When RhMnHf₂ (P4/mmm) is calculated with r2SCAN, the lowest zone-centre optic mode frequency (negative when imaginary) is 85.52 cm-1, the mean coefficient of linear thermal expansion at T = 300 K is 7.235 ppm/K, the linear thermal expansion coefficient perpendicular to the c axis at 300 K is 7.956 ppm/K, the CTE ∥ c at 300 K is 5.794 ppm/K, the overall Grueneisen parameter (T = 300 K) is 1.678 and the molar heat capacity at constant pressure and 300 K is 96.40 J/(mol K).

When Hg₃BeTe₄ (I4̄2m) is calculated with r2SCAN, the lowest zone-centre optic mode frequency (negative when imaginary) is 21.92 cm-1, the mean coefficient of linear thermal expansion at T = 300 K is 8.414 ppm/K, the overall Grueneisen parameter (T = 300 K) is 0.901, the molar heat capacity at constant pressure and 300 K is 191.12 J/(mol K) and the third-law entropy at 298.15 K is 377.76 J/(mol K).

When Ta₆ScGe (Cmcm) is calculated with PET-MAD, harmonic, at constant volume, on a structure that the potential relaxed and DFT didn't, the harmonic heat capacity at 298 K by a learned potential is 192.8 J/(mol K).

When Ca2Fe9O13 (C2/m) is calculated with r2SCAN+U, the energy above the convex hull is 27 meV per atom, the DOS at the Fermi level is 0.14 per eV per atom, the band-structure Sommerfeld coefficient γ_band is 7.7 mJ/(mol K²) and the density ρ is 5.13 g/cm^3.

When Fe₂EuB₆ (Immm) is calculated with r2SCAN, the energy above the convex hull is 56 meV per atom, the cohesive energy per atom is 5.79 eV per atom, the DOS at the Fermi level is 0.25 per eV per atom, the band-structure Sommerfeld coefficient γ_band is 5.40 mJ/(mol K²) and the density ρ is 6.68 g/cm^3.

We ran r2SCAN on CaGeO₃ wollastonite and found that its phonon contribution to the entropy (T = 50 K) is 6.5 J/(mol K), its phonon contribution to the entropy (T = 100 K) is 25.0 J/(mol K), its phonon contribution to the entropy (T = 200 K) is 66.0 J/(mol K), its phonon contribution to the entropy (T = 298 K) is 100.0 J/(mol K), its phonon contribution to the entropy (T = 600 K) is 173.5 J/(mol K) and its phonon contribution to the entropy (T = 1000 K) is 234.0 J/(mol K). Experiment gives it a standard entropy of 87.4 J/(mol K) (triclinic, 298 K).

We ran PBEsol+DMFT on TiCo3 (P63/mmc) and found that its electronic specific heat coefficient is 24.896 mJ/(mol K²).

We ran r2SCAN on AlNiCoV (F4̄3m) and found that its energy above the convex hull is 33 meV per atom, its cohesive energy per atom is 4.82 eV per atom, its DOS at the Fermi level is 0.81 per eV per atom, its band-structure Sommerfeld coefficient γ_band is 7.64 mJ/(mol K²) and its density ρ is 6.78 g/cm^3.

We ran PBEsol+DMFT on Bi₃PdZr₂ (P4̄m2) and found that its electronic specific heat coefficient is 8.220 mJ/(mol K²).

We ran r2SCAN on AuGd₃O₆ (P1̄) and found that its CV at 50 K is 44 J/(mol K), its CV at 100 K is 97 J/(mol K), its CV at 200 K is 168 J/(mol K), its CV at 298 K is 203 J/(mol K), its CV at 600 K is 236 J/(mol K) and its CV at 1000 K is 244 J/(mol K).

When Ta₂TiC₂ (C2/c) is calculated with r2SCAN, harmonic, the upper edge divided by lower edge of the lowest-frequency gap in the r2SCAN phonon spectrum (set to 1 without a gap) is 1.09, the r2SCAN-calculated energy of zero-point motion is 67.7 meV per atom and the S_vib(298 K, r2SCAN) is 103.5 J/(mol K).

When Ca2Rh4InSb3 (P-4m2) is calculated with r2SCAN, the energy above the convex hull is 46 meV per atom, the cohesive energy per atom is 4.33 eV per atom, the DOS at the Fermi level is 0.54 per eV per atom, the band-structure Sommerfeld coefficient γ_band is 12.7 mJ/(mol K²), the density ρ is 7.68 g/cm^3 and the formation energy E_f calculated with spin–orbit coupling (SOC) is -0.730 eV per atom.

We ran PBEsol+DMFT on AlCo₂Zr (Fm3̄m) and found that its electronic specific heat coefficient is 21.868 mJ/(mol K²).

When AgCuO2 (P2/m) is calculated with r2SCAN+U, the energy above the convex hull is 18 meV per atom, the DOS at the Fermi level is 0.34 per eV per atom, the band-structure Sommerfeld coefficient γ_band is 3.24 mJ/(mol K²) and the density ρ is 6.68 g/cm^3.

We ran r2SCAN on FeB₄ (Pnnm) and found that its mean atomic volume Vat (T = 300 K) is 7.20 Å^3/atom, its theoretical density at a temperature of 300 K is 4.57 g/cm^3, its bulk modulus without zero-point or thermal effects is 273 GPa, its incompressibility at 0 K is 263 GPa, its incompressibility at 300 K is 261 GPa and its constant-pressure heat capacity at 300 K is 75.5 J/(mol K). When it is measured, the volume is 7.28 Å³/atom (diffraction) and the bulk modulus is 252 GPa (orthorhombic Pnnm, 300 K, single crystal X-ray diffraction in diamond anvil cell).

We ran r2SCAN on VCo2Pt (P4/mmm) and found that its energy above the convex hull is 79 meV per atom, its cohesive energy per atom is 5.21 eV per atom, its DOS at the Fermi level is 0.63 per eV per atom, its band-structure Sommerfeld coefficient γ_band is 5.96 mJ/(mol K²), its density ρ is 12.17 g/cm^3 and its formation energy E_f calculated with spin–orbit coupling (SOC) is -0.258 eV per atom.

We ran PBEsol+DMFT on ReNiSn (P4/nmm) and found that its electronic specific heat coefficient is 5.526 mJ/(mol K²).

We ran PBEsol+DMFT on PtNiGe (P4/nmm) and found that its electronic specific heat coefficient is 0.939 mJ/(mol K²).

We ran r2SCAN on Zn₂CoBaGe (P4/mmm) and found that its energy above the convex hull is 183 meV per atom, its cohesive energy per atom is 2.92 eV per atom, its DOS at the Fermi level is 0.41 per eV per atom, its band-structure Sommerfeld coefficient γ_band is 4.85 mJ/(mol K²) and its density ρ is 6.43 g/cm^3.

We ran r2SCAN on Pd₄Cu₃YO₁₂ (Im3̄) and found that its energy above the convex hull is 51 meV per atom, its cohesive energy per atom is 4.30 eV per atom, its DOS at the Fermi level is 0.27 per eV per atom, its band-structure Sommerfeld coefficient γ_band is 12.6 mJ/(mol K²) and its density ρ is 7.10 g/cm^3.

We ran r2SCAN on CuCrTiSe4 (Imma) and found that its energy above the convex hull is 0.0 meV per atom, its cohesive energy per atom is 4.09 eV per atom, its DOS at the Fermi level is 0.07 per eV per atom, its band-structure Sommerfeld coefficient γ_band is 1.19 mJ/(mol K²) and its density ρ is 5.55 g/cm^3. In experiments on CuCrTiSe4 (spinel, Fd-3m), the density is 5.575 g/cm³ (X-ray density).

When InZrHf₂ (I4/mmm) is calculated with r2SCAN, the energy above the convex hull is 16 meV per atom, the cohesive energy per atom is 5.41 eV per atom, the DOS at the Fermi level is 0.87 per eV per atom, the band-structure Sommerfeld coefficient γ_band is 8.20 mJ/(mol K²), the density ρ is 10.6 g/cm^3 and the formation energy E_f calculated with spin–orbit coupling (SOC) is -0.208 eV per atom.

When Pd₄Se (P4̄2₁c) is calculated with PBEsol+DMFT, the electronic specific heat coefficient is 5.855 mJ/(mol K²).

We ran PBEsol+DMFT on AgCo(101̄0) (P3̄m1) (9.3 Å film) and found that its electronic specific heat coefficient is 40.80 mJ/(mol K²).

When PtRb₃H₅ (P4/mbm) is calculated with r2SCAN, the phonon contribution to the entropy (T = 50 K) is 63.0 J/(mol K), the phonon contribution to the entropy (T = 100 K) is 124.2 J/(mol K), the phonon contribution to the entropy (T = 200 K) is 200.7 J/(mol K), the phonon contribution to the entropy (T = 298 K) is 254.7 J/(mol K), the phonon contribution to the entropy (T = 600 K) is 369.9 J/(mol K) and the phonon contribution to the entropy (T = 1000 K) is 468.0 J/(mol K).

We ran r2SCAN on Cu₂SrGeSi (I4mm) and found that its energy above the convex hull is 29 meV per atom, its cohesive energy per atom is 4.02 eV per atom, its DOS at the Fermi level is 0.31 per eV per atom, its band-structure Sommerfeld coefficient γ_band is 3.60 mJ/(mol K²) and its density ρ is 5.88 g/cm^3.

When HfPd₃ (Pm3̄m) is calculated with r2SCAN, the mean coefficient of linear thermal expansion at T = 300 K is 9.663 ppm/K, the overall Grueneisen parameter (T = 300 K) is 2.282, the molar heat capacity at constant pressure and 300 K is 98.20 J/(mol K) and the third-law entropy at 298.15 K is 145.84 J/(mol K).

We ran r2SCAN on Zn₃LaSi (I4mm) and found that its energy above the convex hull is 0.0 meV per atom, its cohesive energy per atom is 3.11 eV per atom, its DOS at the Fermi level is 0.27 per eV per atom, its band-structure Sommerfeld coefficient γ_band is 3.15 mJ/(mol K²) and its density ρ is 6.44 g/cm^3.

We ran r2SCAN on ZnCu₄S₄ (I4̄2m) and found that its energy above the convex hull is 96 meV per atom, its cohesive energy per atom is 3.54 eV per atom, its DOS at the Fermi level is 0.55 per eV per atom, its band-structure Sommerfeld coefficient γ_band is 11.70 mJ/(mol K²) and its density ρ is 4.91 g/cm^3.

When AuAgNi₂ (P2/m) is calculated with PBEsol+DMFT, the electronic specific heat coefficient is 45.88 mJ/(mol K²).

We ran r2SCAN+rVV10 on C18H20CuN4O6 (P-1) and found that its phonon contribution to the entropy (T = 50 K) is 64 J/(mol K), its phonon contribution to the entropy (T = 100 K) is 162 J/(mol K), its phonon contribution to the entropy (T = 200 K) is 338 J/(mol K), its phonon contribution to the entropy (T = 298 K) is 495 J/(mol K), its phonon contribution to the entropy (T = 600 K) is 911 J/(mol K) and its phonon contribution to the entropy (T = 1000 K) is 1348 J/(mol K).

We ran r2SCAN on RbPdTeO6 (P312) and found that its energy above the convex hull is 85 meV per atom, its cohesive energy per atom is 3.62 eV per atom, its DOS at the Fermi level is 0.30 per eV per atom, its band-structure Sommerfeld coefficient γ_band is 6.39 mJ/(mol K²), its density ρ is 4.62 g/cm^3 and its formation energy E_f calculated with spin–orbit coupling (SOC) is -0.926 eV per atom.